When C9H13Cl2N3O [P-1] is calculated with r²SCAN+rVV10 shifted to the HSE06 gap, the n_∞ is 1.84, the ε_∞ is 3.38, the refractive index at 589 nm is 1.92, the Δn (long-wavelength limit) is 0.406, the Δn at 589 nm is 0.479 and the Abbe value is 12.

We ran r²SCAN+rVV10 shifted to the HSE06 gap on YAlSe3 [Pm] and found that its n_∞ is 2.39, its ε_∞ is 5.72, its refractive index at 589 nm is 2.57, its Δn (long-wavelength limit) is 0.172, its Δn at 589 nm is 0.287 and its direct absorption onset at α = 1 μm⁻¹ is 2.49 eV.

In the lab, GeO2 (P42/mnm) shows an electronic permittivity of 4.1 (in the basal plane). In the lab, GeO2 (amorphous) shows a refractive index of 1.607 (at 589 nm). In the lab, GeO2 (hexagonal, P3121) shows a size of the birefringence of 0.04. We ran r²SCAN shifted to the HSE06 gap on alpha-PbO2-type GeO2 [Pbcn] and found that its n_∞ is 1.94, its ε_∞ is 3.76, its refractive index at 589 nm is 1.97, its Δn (long-wavelength limit) is 0.040, its Δn at 589 nm is 0.038 and its Abbe value is 48.

When CsNaF3 [C2/m] is calculated with r²SCAN shifted to the HSE06 gap, the n_∞ is 1.61, the ε_∞ is 2.61, the refractive index at 589 nm is 1.73, the Δn (long-wavelength limit) is 0.569, the Δn at 589 nm is 0.821 and the direct absorption onset at α = 1 μm⁻¹ is 2.64 eV.

We ran r²SCAN shifted to the HSE06 gap on PbZr(BO3)2 [R-3c] and found that its n_∞ is 1.94, its ε_∞ is 3.76, its refractive index at 589 nm is 1.98, its Δn (long-wavelength limit) is 0.068, its Δn at 589 nm is 0.071 and its Abbe value is 34.

We ran r²SCAN+rVV10 shifted to the HSE06 gap on Rb2PbGeI6 [Fm-3m] and found that its n_∞ is 2.62, its ε_∞ is 6.86, its refractive index at 589 nm is 3.30, its direct absorption onset at α = 1 μm⁻¹ is 1.25 eV, its calculated absorption edge offset above E_g is 0.05 eV and its direct absorption onset at α = 10 μm⁻¹ is 2.00 eV.

When Sr4SnTe5 [I4/mmm] is calculated with r²SCAN+rVV10 shifted to the HSE06 gap, the n_∞ is 3.00, the ε_∞ is 9.01, the Δn (long-wavelength limit) is 0.498, the Δn at 589 nm is 0.933 and the direct absorption onset at α = 1 μm⁻¹ is 1.22 eV.

We ran r²SCAN shifted to the HSE06 gap on Li6MgBr2Cl6 [Fm-3m] and found that its n_∞ is 1.72, its ε_∞ is 2.97, its refractive index at 589 nm is 1.75, its Abbe value is 48, its direct absorption onset at α = 1 μm⁻¹ is 7.10 eV and its calculated absorption edge offset above E_g is 0.02 eV.